DFT results

We ran HSE06+D3(BJ) on ordered CaOBr0.75Cl0.25 (No. 8) and found that its volume per atom is 20.4 Å^3/atom.
We ran r2SCAN on Ca2RhO4 (No. 142) and found that its volume per atom is 12.4 Å^3/atom.
We ran r2SCAN on CoSnSb (No. 31) and found that its volume per atom is 20.1 Å^3/atom.
We ran PBEsol on TiGaB (No. 187) (-0.5% equibiaxial strain in (0001)) and found that its volume per atom is 11.9 Å^3/atom.
When α′-gallium sesquisulfide (No. 9) is calculated with r2SCAN+rVV10, the volume per atom is 21.4 Å^3/atom. As measured, it has a volume of 21.34 Å³/atom (294 K, diffraction).
When infinite-layer CaCuO2 is calculated with r2SCAN+rVV10, the volume per atom is 11.5 Å^3/atom.
When ordered Cs0.5K0.5NaSe (No. 11) is calculated with r2SCAN, the volume per atom is 31.4 Å^3/atom.
When Cu3SeS2 (No. 63) is calculated with r2SCAN, the volume per atom is 18.0 Å^3/atom.
When CsAuZnSe2 (No. 67) is calculated with rev-vdW-DF2, the volume per atom is 29.1 Å^3/atom.
We ran PET-MAD-S 1.6 (machine-learned potential) on CaLaAlSn (No. 38) and found that its volume per atom is 29.9 Å^3/atom.
We ran GFN1-xTB (tight binding) on Pb4SSeTe2 (I4/mmm) and found that its volume per atom is 27.5 Å^3/atom.
When Sr2Pd4GaSn3 (No. 115) is calculated with r2SCAN, the volume per atom is 22.5 Å^3/atom.